Simulation summary

compound	symmetry	case	functional	mean atomic volume [Å3/atom]	measured
CoNi2Cu2	P-3m1	-	EAM (force field)	11.4	-
SrNiAuGa	R3m	-	r²SCAN+rVV10	21.2	-
TiRuRhB	F-43m	-	PBEsol	11.9	-
KGdThTe6	Amm2	-	r2SCAN	37.0	-
MgTl2SiSe4	I-42m	-	SCAN+rVV10	26.3	-
Ag2V2O7	Fdd2	-	r2SCAN	14.3	-
La4N3S	R-3m	-	r2SCAN	20.2	-
Cu3SiSeS3	Cm	-	r2SCAN	18.1	-
SC16 GaAs	Pa-3	-4.5% uniaxial strain along [111]	PBEsol	20.3	unstrained GaAs (F-43m): volume = 22.59 Å³/atom (diffraction)
Y2CI2	R-3m	-	r²SCAN+D3(BJ)	27.0	-
CdZn4SeTe4	R3m	+1.2% biaxial strain in the (10-10) plane	Stillinger-Weber (force field)	28.5	-
BaGd2Sc2O7	P42/mnm	-	r2SCAN	13.9	-